{"formula": "TlAgTe2 (thallium silver telluride)", "sg": "I-4m2", "xc": "PBE0", "formation energy from the elements [eV per atom]": -0.03, "expt.": "formation enthalpy = -62.1 kJ/mol (298 K, EMF)"}
{"formula": "V2TaNbC4 (vanadium tantalum niobium carbide)", "sg": "P2/m", "xc": "DFT-r2SCAN", "formation energy from the elements [eV per atom]": -0.62}
{"formula": "Al-Co-Mo-Ni compound AlCoMoNi", "sg": "Pmmm", "xc": "SevenNet-0 (machine-learned potential)", "formation energy from the elements [eV per atom]": -0.25}
{"formula": "GaSiGe2C3N", "sg": "Pm", "xc": "DFT-r2SCAN", "formation energy from the elements [eV per atom]": -0.06}
{"formula": "Ga7N6 (gallium nitride)", "sg": "P3m1", "xc": "DFT-r2SCAN", "formation energy from the elements [eV per atom]": -0.54}
{"formula": "Ga12PoS11", "sg": "P31m", "xc": "HSE06+D3", "formation energy from the elements [eV per atom]": -0.70}
{"formula": "LaPd4Te2 (lanthanum palladium telluride)", "sg": "P42/mnm", "xc": "DFT-r2SCAN", "formation energy from the elements [eV per atom]": -0.81}
{"formula": "CoGa4N5", "sg": "P3m1", "xc": "DFT-PBEsol", "formation energy from the elements [eV per atom]": -0.44}
{"formula": "TiMo3", "sg": "Immm", "xc": "DFT-HSE06", "formation energy from the elements [eV per atom]": -0.10}
{"formula": "Y-Rh-Zn compound YRh4Zn3", "sg": "P4/mmm", "xc": "DFT-r2SCAN", "formation energy from the elements [eV per atom]": -0.55}
{"formula": "Sc-Ga compound Sc3Ga2", "sg": "P4/mbm", "xc": "DFT-r2SCAN", "formation energy from the elements [eV per atom]": -0.60}
{"formula": "zinc blende CdS", "xc": "DFT-r2SCAN", "formation energy from the elements [eV per atom]": -0.81, "expt.": "formation enthalpy = -148 kJ/mol (at 298 K, by oxide melt solution calorimetry)"}
{"formula": "CuInI2Br2", "sg": "P1", "xc": "r²SCAN+rVV10", "formation energy from the elements [eV per atom]": -0.61}
{"formula": "NiTiMoO6 (nickel titanium molybdenum oxide)", "sg": "P42nm", "xc": "r²SCAN+U", "formation energy from the elements [eV per atom]": -2.21}
{"formula": "Na3PaO4 (sodium protactinium oxide)", "sg": "I4/mmm", "xc": "DFT-HSE06", "formation energy from the elements [eV per atom]": -2.61}
{"formula": "Pb2CdSnS4 (lead cadmium tin sulfide)", "sg": "Pmm2", "xc": "SCAN+rVV10", "remark": "doubtful: it includes the strain energy of another functional's geometry", "formation energy from the elements [eV per atom]": -0.58}
{"formula": "CuZnP2O7", "sg": "C2/m", "xc": "SevenNet-l3i5 (machine-learned potential)", "remark": "not the ground state", "formation energy from the elements [eV per atom]": -1.76}
{"formula": "chalcopyrite MgSiP2", "sg": "I-42d", "xc": "DFT-PBE", "formation energy from the elements [eV per atom]": -0.44}
{"formula": "MgYAgAu", "sg": "I4/mmm", "xc": "r²SCAN+SOC", "formation energy from the elements [eV per atom]": -0.53}
{"formula": "Y2Co3NiAs4 (yttrium cobalt nickel arsenide)", "sg": "P-4m2", "xc": "DFT-r2SCAN", "formation energy from the elements [eV per atom]": -0.74}
{"formula": "CaLaNiSi (calcium lanthanum nickel silicide)", "sg": "R3m", "xc": "r²SCAN+rVV10", "formation energy from the elements [eV per atom]": -0.50}
{"formula": "Mg2FeGe2", "sg": "C2/m", "xc": "DFT-r2SCAN", "formation energy from the elements [eV per atom]": -0.11}
{"formula": "Y-Co-In compound Y3Co2In", "sg": "P4/mmm", "xc": "DFT-r2SCAN", "formation energy from the elements [eV per atom]": -0.30}
{"formula": "MgZn2O3 (magnesium zinc oxide)", "sg": "Cc", "xc": "DFT-r2SCAN", "formation energy from the elements [eV per atom]": -2.04}
{"formula": "Al3BC3", "sg": "R-3m", "case": "random solid solution", "xc": "DFT-r2SCAN", "remark": "The cell didn't keep the structure that is given, since its atoms lie 0.30 Å (rms) from their sites, so its values are those of a distorted form", "formation energy from the elements [eV per atom]": -0.02}
{"formula": "CdPbSb2 (cadmium lead antimonide)", "sg": "I-42d", "xc": "DFT-PBEsol", "formation energy from the elements [eV per atom]": 0.12}
{"formula": "HoNbO3 (holmium niobium oxide)", "sg": "Pma2", "xc": "r²SCAN+U", "formation energy from the elements [eV per atom]": -3.44}
{"formula": "HfVF6 (hafnium vanadium fluoride)", "sg": "C2/m", "xc": "r²SCAN+U", "formation energy from the elements [eV per atom]": -3.68}
{"formula": "LiCa2Nb3O10 (lithium calcium niobium oxide)", "sg": "P21/c", "xc": "DFT-HSE06", "formation energy from the elements [eV per atom]": -2.89}
{"formula": "chalcopyrite GaAlAs2", "xc": "DFT-r2SCAN", "formation energy from the elements [eV per atom]": -0.54}
{"formula": "orthorhombic Al2W3O12", "xc": "HSE06+D3", "remark": "D3 may have made this false", "formation energy from the elements [eV per atom]": -2.37}
{"formula": "La-Sc-Mg-Cu compound LaSc2MgCu4", "sg": "R-3m", "xc": "DFT-r2SCAN", "formation energy from the elements [eV per atom]": -0.14}